F8HfV (Cmmm, #65); HSE06 hybrid DFT; calculated E_gap: 4.12 eV
BaBe4O5 (Fmm2, #42); r2SCAN meta-GGA; formation energy per atom: -2.88 eV per atom
Ba4CoO5 (P4/nmm, #129); r2SCAN meta-GGA; formation energy per atom: -2.44 eV per atom
Se7TeW4 (P3m1, #156), (0001)-plane biaxial strain: -3.6%, cell clamped out of plane; GFN1-xTB (tight binding); wavenumber of the lowest-lying optical phonon at the Brillouin zone centre (negative if imaginary): 22.52 cm^-1
Ba2ZnO3 (Cmcm); r2SCAN meta-GGA; ε_inf: 3.98; min ω_opt(Γ): 29 cm^-1; highest Γ-point phonon frequency including LO–TO splitting: 649 cm^-1; mean polar phonon frequency: 30 cm^-1
GaNO4 (P3221); HSE06@PBE; calculated direct gap E_g,dir: 5.762 eV
BO4Ta (I4_1/a, #88); r2SCAN meta-GGA; static dielectric constant ε_0: 17.6
full-Heusler Ru2SiTi; r2SCAN meta-GGA; density ρ: 8.72 g/cm3; atomization energy per atom: 6.45 eV per atom
GeLi2MgO4 (P2/c, #13); r²SCAN, of the electrons alone, at long wavelengths; index of refraction: 1.811; optical birefringence: 0.052
half-Heusler AlLiSi, biaxially strained by -2% in the (110) plane; MACE-MPA-0 (machine-learned potential) (remark: without LO-TO splitting); highest optical phonon frequency at Γ: 376 cm^-1
kesterite-type Cu2GeTe4Zn; r2SCAN meta-GGA; N_v*K* for holes (p = 10²⁰ cm⁻³, T = 600 K): 1.7
AgSTl (Cmcm, #63), gap: HSE06, wavelength: 589, thickness: 500; r2SCAN meta-GGA; calculated Kane energy parameter of the lowest vertical band-to-band transition: 0.76 eV
Nb; DFT (PBE); shear modulus of elasticity: 28 GPa; E: 79 GPa [observed: shear modulus 36.7 GPa (bcc), Young's modulus 105 GPa (bcc, 298 K)]
AlKNi2O6 (R-3, #148); r²SCAN+rVV10; density ρ: 3.64 g/cm3; energy above the convex hull of competing phases: -30 meV atom⁻¹; atomization energy per atom: 4.95 eV per atom
orthorhombic CoP; r2SCAN meta-GGA; magnetization μ_0M (r2SCAN): 0.15 T
In2S6Zn3 (P3m1, #156); HSE06 hybrid DFT; calculated smallest direct gap: 0.80 eV [observed: band gap 2.8 eV (optical absorption)]
Na3AsF6 (Aem2); r2SCAN meta-GGA; net spin moment: 0.00 μB/atom
BiIrSe (Pmn2_1, #31); r2SCAN meta-GGA; density ρ: 11.98 g/cm3; energy above the convex hull of competing phases: 29 meV atom⁻¹; atomization energy per atom: 4.27 eV per atom; density of states at the Fermi level: 0.066 per eV per atom [observed: BiIrSe (pyrite type, P213): density 12.82 g/cm³ (298 K, ordered, X-ray density)]
Ag; PBE+SOC; V/N: 17.7 Å3/atom [observed: volume 17.06 Å³/atom (diffraction)]
MgB2SnO6 (R-3); DFT (PBEsol); V/N: 9.6 Å3/atom [observed: volume 9.55 Å³/atom (diffraction)]
AlInN2 (R3m, #160), biaxially strained by -0.8% in the (0001) plane; DFT (PBEsol); (0001) out-of-plane strain: 0.412 %
rhombohedral BaO3Ti, under 2.5 GPa pressure; HSE06 hybrid DFT; calculated direct gap E_g,dir: 3.760 eV [observed: BaO3Ti (tetragonal, P4mm) at ambient pressure: smallest direct gap 3.05 eV (single crystal, 298 K, from k^2 extrapolation, optical absorption edge)]
PoTeTh2 (Fm-3m, #225); r2SCAN meta-GGA; intrinsic resistivity at 300 K: 9.3 μΩ-cm
LaTeF (P-6m2); r2SCAN meta-GGA; net spin moment: 0.00 μB/atom
NaO4Pd2 (R-3m, #166); r2SCAN meta-GGA; V/N: 11.2 Å3/atom
Sc7Zr6B16 (R-3m); r2SCAN meta-GGA; formation energy per atom: -0.84 eV per atom
O9Po3Te (R-3, #148); r²SCAN+rVV10; static dielectric constant ε_0: 24.6
InIrLu (P-62m, #189); r²SCAN+rVV10; highest Drude plasma frequency along any direction: 4.25 eV; range of the plasma energy ħω_p over all directions (highest minus lowest): 1.56 eV
CuGaGeS4 (I-4, #82); DD-r²SCANH with spin-orbit coupling; DD-r2SCANH minimum direct gap minus fundamental gap: 0.00 eV
Ga3P4Sb (I-42m, #121); DFT (PBEsol) (remark: without LO-TO splitting); highest optical phonon frequency at Γ: 356 cm^-1
AgCu3I4 (P-43m, #215); MS2; V/N: 28.7 Å3/atom
F4InLi (Pbcn, #60); r²SCAN+rVV10; V/N: 11.3 Å3/atom [observed: volume 11.54 Å³/atom (diffraction)]